- Sc3RuIn3Ge2 [P-62m]: r2SCAN field gradient Vzz (Ge) -5.55 ×10²¹ V/m², field gradient's asymmetry (Ge) 0.00, quadrupole coupling size (Ge) 26.3 MHz, highest NQR line (Ge) 4.38 MHz
- Hf3ZrTi2N6 [#123], neutral Zr antisite on the Ti site, 48-atom simulation cell: r2SCAN mean outward shift of the defect site's first shell of neighbours 0.053 Å, largest shift of a host atom 0.062 Å
- Ba3Tb2IrO9 [P-3m1]: r2SCAN electron mass (in the ab plane) 1.6 m_e
- Sn2SSeTe2 [C2/m], neutral Se-on-Sn antisite (next to 2 S, 2 Se and 2 Te), 36-atom cell: SOGGA density of states within about 0.4 eV of the Fermi level 0.301 states/eV per atom
- Ta4GaC2 [#63]: r2SCAN volume 14 Å³ per atom
- fluorite-type thulium dihydride: r2SCAN resistivity rise at 300 K 0.40 % per K, resistivity at 77 K 2.4 μΩ cm, resistivity of 8nm wire along best of three axes at 300 K 25 μΩ cm, current weighted mean free path at 300 K 10 nm, Drude lifetime at 300 K 13 fs, electronic thermal conductivity by Wiedemann Franz at 300 K 51 W/(m K)
- Cu2Mo3Se4 [P-1]: r2SCAN bulk modulus 52 GPa
- CuCdAlS3 [Cm], +2% biaxial strain in the (001) plane, other dimensions held: MACE-MPA-0 (machine-learned potential) lowest optical phonon at the zone centre (negative if imaginary) 60.93 cm⁻¹
- MgGaRhO4 [#74]: r2SCAN static dielectric constant 9
- ScCo/4H-SiC(000-1): r2SCAN interface energy 2.14 J/m²
- monoclinic MnSb2S4: r2SCAN+rVV10 electrons per atom (filled shells, Mn 3d) 5.3, band centre from the valence band top (filled shells, Mn 3d) -2.98 eV, electrons per atom (filled shells, Sb 5s) 1.9, band centre from the valence band top (filled shells, Sb 5s) -8.74 eV, electrons per atom (filled shells, Sb 5p) 2.4, electrons per atom (filled shells, S 3p) 4.7
- OsO4 [I-42m], at 6 GPa: HSE06+D3 (remark: doubtful: two programs disagree under rVV10) lattice constant c 7.730 Å, mean distance to the nearest neighbour 1.697 Å, mean distance from the Os site to its 4 nearest neighbours 1.697 Å
- KAgTe [P63/mmc]: r2SCAN+rVV10 electron density of states mass 0.14 m_e, effective density of conduction states at 300 K 1.4e+18 per cm³, distance to the next conduction band 0.38 eV, hole mass 0.36 m_e, hole density of states mass 0.85 m_e, effective density of valence states at 300 K 2e+19 per cm³
- orthorhombic LaScO3 [Pnma]: optB88-vdW lattice constant a 5.812 Å, lattice constant b 8.104 Å, lattice constant c 5.686 Å [experiment: a = 5.791, b = 8.095, c = 5.68 Å (diffraction, on the paper's own axes)]
- Ag2InGa [#160]: r2SCAN elastic constant (C11) 82.7 GPa, elastic constant (C12) 71.9 GPa, elastic constant (C13) 57.2 GPa, elastic constant (C33) 140 GPa, elastic constant (C44) 16.9 GPa, elastic constant (C14) 8.4 GPa
- copper(II) molybdate [#63]: r2SCAN electron mass (along c) 14 m_e, electron mass (along a) 20 m_e
- TaNbS4 [P-6m2], 1 + 1 superlattice: r2SCAN+D3(BJ) volume 19 Å³ per atom
- Li3Cu2Mg2Cr3O10 [C2/m]: r2SCAN+U volume 9 Å³ per atom
- CoNb4C2S4 [#10]: HSE06 calculated band gap 0.0 eV
- TbIr4B4 [#86]: r2SCAN elastic constant (C11) 306 GPa, elastic constant (C12) 223 GPa, elastic constant (C13) 198 GPa, elastic constant (C33) 417 GPa, elastic constant (C44) 83.4 GPa, elastic constant (C66) 86.2 GPa
- Sb2Te2Se [#160], conduction electrons: HSE06 + spin-orbit coupling Seebeck coefficient at 600 K (doping 1e+18 per cm³) -185 μV/K, Seebeck coefficient at 600 K (doping 1e+19 per cm³) -245 μV/K, Seebeck coefficient at 600 K (doping 1e+20 per cm³) -134 μV/K, Seebeck coefficient at 600 K (doping 1e+21 per cm³) -89 μV/K
- Au4ZnAl [#15]: r2SCAN reflectance (450 nm) 73 %, reflectance (550 nm) 74 %, reflectance (633 nm) 74 %, reflectance (650 nm) 74 %
- ZnIn3AsTe4 [#1]: r2SCAN+rVV10 bulk over shear modulus 1.81, longitudinal sound speed 3.26 km/s, transverse sound speed 1.84 km/s, mean sound speed 2.05 km/s, Debye temperature 192 K, minimum lattice thermal conductivity 0.38 W/(m K)
- Li2GaAlSe4 [#82]: r2SCAN mean phonon frequency (Li) 318 cm-1, mean phonon frequency (Ga) 178 cm-1, mean phonon frequency (Al) 316 cm-1, mean phonon frequency (Se) 142 cm-1
- HfIn2, (001) surface slab, about 13 Å thick, with zinc in place of the outermost indium: rev-vdW-DF2 density of states within about 0.2 eV of the Fermi level 0.546 states/eV per atom
- Ti4N5 [I4/m], interstitial B: r2SCAN volume that one added B atom takes up 2.0 Å³, change of the cell's net moment with one B atom added 0.00 μB
- AgAuNi10 [C2/m]: PBEsol bulk modulus 209 GPa
- Rb2UTa3O12 [R-3m]: HSE06 calculated band gap 0.1 eV
- CuFe2InSe4 [I-42m]: r2SCAN electron density of states mass 0.68 m_e, effective density of conduction states at 300 K 1.4e+19 per cm³, distance to the next conduction band of its spin 0.55 eV, hole mass 1.4 m_e, hole density of states mass 3.6 m_e, effective density of valence states at 300 K 1.7e+20 per cm³
- SrSnS3 [Pnma], La on Sr's site: HSE06 transition level above valence band (+1/0) 1.58 eV, transition level below conduction band (+1/0) 0.03 eV
- Zr3C2 [#70]: r2SCAN shear modulus 112 GPa, Young's modulus 273 GPa, Poisson ratio 0.22, density 6.28 g/cm³, hydrostatic bulk modulus 162 GPa, universal anisotropy index 0.06
- CaMg6VO8 [P4/mmm]: r2SCAN+U bulk over shear modulus 1.33, longitudinal sound speed 9.17 km/s, transverse sound speed 5.62 km/s, mean sound speed 6.20 km/s, Debye temperature 855 K, minimum lattice thermal conductivity 2.4 W/(m K)